Computed values

Ni(001) on YAlO3(100) (orthorhombic perovskite structure) by r2SCAN+rVV10 with HSE06 band edges -> electron injection barrier 3.09 eV
Ta2RuNiSi2 [R3m], neutral Si interstitial, 24-atom cell, from the pure elements by HSE (remark: doubtful: it includes the strain energy of another functional's geometry) -> formation energy 1.84 eV
HgO2Sr [R-3m, no. 166] by r²SCAN -> Fröhlich α (electrons) 2.03, binding energy of the electron polaron 91 meV, polaron mass for electrons 0.90 m₀, hole Fröhlich coupling constant 3.25, hole polaron binding energy 148 meV, polaron effective mass m_p* (holes) 3.7 m₀
Au2Ga2S3Te [C2, no. 5] by DD-RSH-CAM -> calculated electronic band gap 1.76 eV
BaAgRhF6 [P312] by r²SCAN -> EFG V_zz (Ag) 5.30 ×10²¹ V/m², asymmetry parameter of the electric field gradient at Ag 0.00, EFG V_zz (Ba) -0.50 ×10²¹ V/m², asymmetry parameter of the electric field gradient at Ba 0.00, magnitude of the Ba quadrupole coupling constant 2.87 MHz, max. NQR freq. (Ba) 1.44 MHz
Ba4Ta2O9 [P63/m] by r²SCAN -> volume per atom 17.7 A^3/atom; vs measured: volume = 17.83 Å³/atom (diffraction)
BiSe3Te [P2_1/m, no. 11] by r2SCAN + SOC (remark: The undoped crystal's own electrons and holes change the coefficient by 10 μV/K or more up to 10²¹ per cm³ at 300 K, up to 10²¹ at 600 K and up to 10²¹ at 900 K, and the second set's often at heavier doping and lower temperature too. Those values, of which some even have their sign reversed, hang on the overlap, and on giving electrons and holes the same relaxation time. r2SCAN can close a real gap. HSE06 gives these bands no gap) -> Seebeck coefficient along the maximum-conductivity direction at zero doping and T = 300 K 2 uV/K, Seebeck coefficient along the maximum-conductivity direction at zero doping and T = 600 K 2 uV/K, Seebeck coefficient along the maximum-conductivity direction at zero doping and T = 900 K -1 uV/K, undoped Seebeck coefficient along the second-best conducting direction at 300 K -8 uV/K, undoped Seebeck coefficient along the second-best conducting direction at 600 K -10 uV/K, undoped Seebeck coefficient along the second-best conducting direction at 900 K -11 uV/K
CsK2RbAu2P2 [Pm], +2% biaxial strain in the (001) plane by HSE -> lowest zone-centre optic mode frequency (negative when imaginary) 24.26 1/cm
F4La3LuS4 [Imm2, no. 44] by r²SCAN -> crystal density 5.878 g cm⁻³, mean nearest-neighbour distance 2.523 Å, unit-cell parameter a 4.107 Å, lattice constant b 15.46 Å, c 7.082 Å, average nearest-neighbor distance around La (CN = 3) 2.399 Å
GeSi7 [P-43m, no. 215] by r²SCAN -> effective LO phonon energy ħω_LO 30 meV
CLiNO [R3m, no. 160] by QSGW -> calculated E_g^dir 9.045 eV
rock-salt LuS [Fm-3m] by r²SCAN -> CIELAB lightness 91, redness (a*) -2, b* 27, C* 27
MoAs2 [P63/mmc] by HSE -> volume per atom 18.6 A^3/atom; vs measured: MoAs2 (C2): volume = 16.77 Å³/atom (diffraction)
BiHTe [P-1, no. 2] by rVV10 -> crystal density 6.225 g cm⁻³, mean nearest-neighbour distance 2.345 Å, unit-cell parameter a 4.336 Å, lattice constant b 4.337 Å, c 9.584 Å, average nearest-neighbor distance at the 4-coordinate Bi site 3.157 Å
BiO6ScU [P-31c, no. 163] by r²SCAN -> minimum U–O interatomic distance 2.08 Å, minimum Sc–O interatomic distance 2.11 Å, minimum Bi–O interatomic distance 2.40 Å
Ag4GeSn3Sr2 [P-4m2, no. 115] by r²SCAN -> minimum Ag–Sn interatomic distance 2.71 Å, minimum Ag–Ge interatomic distance 2.76 Å, minimum Sr–Sn interatomic distance 3.54 Å